| crystal | space group | case | method | remark | result | experiment |
|---|---|---|---|---|---|---|
| Ga4AlIn5P4Sb6 | Cm | - | HSE | - | computed electronic band gap 0.55 eV | - |
| trigonal O₆Pt₂Sr | #162 | - | r²SCAN | - | size of the spin moment per platinum atom with spin-orbit interaction included 0.28 Bohr magnetons; size of the spin moment per oxygen atom with spin-orbit interaction included 0.15 Bohr magnetons | - |
| alpha-dysprosium(III) sulfide | - | T/K = 600 | r²SCAN | - | median MFP of heat-carrying phonons 9.6 nm; median group velocity of heat-carrying phonons 2.2 km s⁻¹; median τph (heat carriers) 3.9 ps | - |
| orthorhombic Sc₂Se₂Te | #71 | -1% (001) biaxial strain | r²SCAN | - | harmonic average of the effective mass of holes over crystal directions 0.247 m_e; strain-induced change in total energy 2.149 meV per atom; average in-plane stress (tensile positive) -1.288 GPa | - |
| orthorhombic GeScSe₃ | #36 | +1% (010) biaxial strain | rVV10 | - | lowest ω_opt(Γ) (< 0 if imaginary) 29.82 1/cm | - |
| amorphous Fe39Co34B27 | - | - | r²SCAN | a learned potential made the glass; this method failed its lab check | vibrational thermal conductivity at 300 K 0.87 W/m-K | - |
| cubic AgCaPdY | #216 | - | HSE | - | volume 23.1 A^3/atom | - |
| hexagonal PdSe₂Ti₆ | #189 | - | r²SCAN | - | interband part of Im ε(ω) at a photon energy of 3 eV 17; interband part of Im ε(ω) at a photon energy of 5 eV 6.7 | - |
| WC/AlGaAs₂ (001) interface | - | - | r2SCAN with HSE06 band edges | this method failed a lab check: a barrier's change between two contacts on one III–V crystal; this method failed a lab check: a barrier's change between two nitrides or other such compounds on Si or Ge | Schottky barrier height for electrons 0.886 eV; Schottky barrier height for holes 0.853 eV | - |
| D024 HfPt₃ | #194 | - | r2SCAN + spin-orbit coupling | The undoped crystal's own electrons and holes change the coefficient by 10 μV/K or more up to 10²⁰ per cm³ at 300 K, up to 10²¹ at 600 K and up to 10²¹ at 900 K, and the second set's often at heavier doping and lower temperature too. Those values, of which some even have their sign reversed, hang on the overlap, and on giving electrons and holes the same relaxation time. HSE06 gives these bands no gap | Seebeck coefficient α at 300 K without doping -7 μV/K; Seebeck coefficient α at 600 K without doping -10 μV/K; Seebeck coefficient α at 900 K without doping -1 μV/K | - |
| hexagonal B₂K₃O₁₂Ta₃ | #189 | - | r²SCAN | - | elastic tensor component C11 326 GPa; elastic tensor component C12 121 GPa; elastic tensor component C13 65.3 GPa; elastic tensor component C33 343 GPa; elastic tensor component C44 26.4 GPa | - |
| cubic BiO₆Pr₃ | #206 | - | HSE | - | E_f -2.81 eV atom⁻¹ | - |
| tetragonal PPd₈Zn₂ | #123 | - | r²SCAN | - | average net Bader charge per Pd atom -0.16 e; average net Bader charge per Zn atom 0.58 e; average net Bader charge per P atom 0.10 e | - |
| orthorhombic Au₂CoLa₅N | #36 | - | r²SCAN | - | resistivity–mean free path product along the worst axis 62.2 ×10⁻¹⁶ Ω m² | - |
| tetragonal C₃Mo₂Ta₂ | #139 | - | r²SCAN | - | volume 11.8 A^3/atom | - |
| orthorhombic BiO₅Rh₂ | #62 | - | r²SCAN | - | nearest-neighbour bond length d(Rh–O) 1.98 Å; nearest-neighbour bond length d(Bi–O) 2.19 Å | - |
| cubic AgCdY₂ | #225 | - | SCAN | doubtful: it includes the strain energy of another functional's geometry | E_f -0.46 eV atom⁻¹ | - |
| La6PtBr10 | P-1 | - | r2SCAN+rVV10 | - | E_f -1.99 eV atom⁻¹ | - |
| Cu2MgGeSe4 | I-4 | - | HSE | - | computed smallest direct gap 1.423 eV | - |
| Cu₂ZnSnS₄ (100) (I4̄) with a MgSc₂S₄ (100) (Fd3̄m) overlayer, lattice match 2 | - | - | r2SCAN+rVV10 with HSE06 band edges | - | VBO (MgSc₂S₄ − Cu₂ZnSnS₄) -0.938 eV; CBO (MgSc₂S₄ − Cu₂ZnSnS₄) 0.341 eV | - |
| orthorhombic BaS₄SnZn | #43 | F_{S} center, Wyckoff position 16b at (0.13, 0.46, 0.88), most favourable chemical potential limit for the defect | r2SCAN+rVV10 with HSE06 band edges | - | formation energy (charge +1, Fermi level at VBM) -0.03 eV; formation energy (charge 0, Fermi level at VBM) 2.12 eV; formation energy (charge -1, Fermi level at VBM) 3.98 eV | - |
| tetragonal P₂S₈Zn₃ | #118 | - | revPBE | - | computed electronic band gap 2.33 eV | band gap = 3.12 eV (optical) |
| C17H22O5S | P1 | - | r2SCAN+rVV10 | - | S 3p orbital occupancy per atom 4.1; S 3p-band center vs. VBM (occupied states) -2.13 eV | - |
| tetragonal NZr₂ | #141 | - | r²SCAN | - | reflectance (λ = 450 nm) 49 %; reflectance (λ = 550 nm) 51 %; reflectance (λ = 633 nm) 54 %; reflectance (λ = 650 nm) 55 % | - |
| orthorhombic lanthanum oxycarbonate | #40 | - | r²SCAN | - | conduction-band effective mass along b 1.1 m_e; me*[001] 1.2 m_e; a-axis electron effective mass 3.9 m_e | - |
| tetragonal RuTa₂V | #123 | - | r²SCAN | - | resistivity–mean free path product along the worst axis 16.6 ×10⁻¹⁶ Ω m² | - |
| rhombohedral titanium(IV) nitride | #166 | - | BEEF-vdW | - | compression modulus 207 GPa | Ti3N4 (I-43d): bulk modulus = 290 GPa (X-ray P-V equation of state in a diamond anvil cell) |
| orthorhombic AlCa₂CuO₅ | #46 | - | r²SCAN | - | principal component of the electric field gradient at the calcium site -2.29 ×10²¹ V/m²; (Vxx − Vyy)/Vzz at the Ca site 0.82; magnitude of CQ(Ca) 2.25 MHz; maximum calcium nuclear quadrupole resonance (NQR) frequency 0.449 MHz; principal component of the electric field gradient at the copper site 4.19 ×10²¹ V/m²; (Vxx − Vyy)/Vzz at the Cu site 0.26 | - |
| rhombohedral C₄S₈Ta₈V | #166 | - | r²SCAN | - | density of states at the Fermi level 0.20 per eV per atom | - |
| monoclinic NbPdS₆Ta | #8 | - | TM | - | density of electronic states g(E) within roughly 0.4 eV on either side of the Fermi level 0.144 states/eV per atom | - |
| Ce4C2IBr4 | C2/m | - | r2SCAN+rVV10 | - | I 5p orbital occupancy per atom 5.2; occupied I 5p band center relative to the Fermi level -4.41 eV; Br 4p orbital occupancy per atom 5.3; occupied Br 4p band center relative to the Fermi level -5.18 eV | - |
| γ-molybdenum monocarbide | - | (101̄0)-plane biaxial strain: +3%, cell clamped out of plane | sX-LDA | - | computed electronic band gap 0.00 eV | unstrained MoC (NaCl type, Fm-3m): band gap = 0 eV (a metal, no gap) |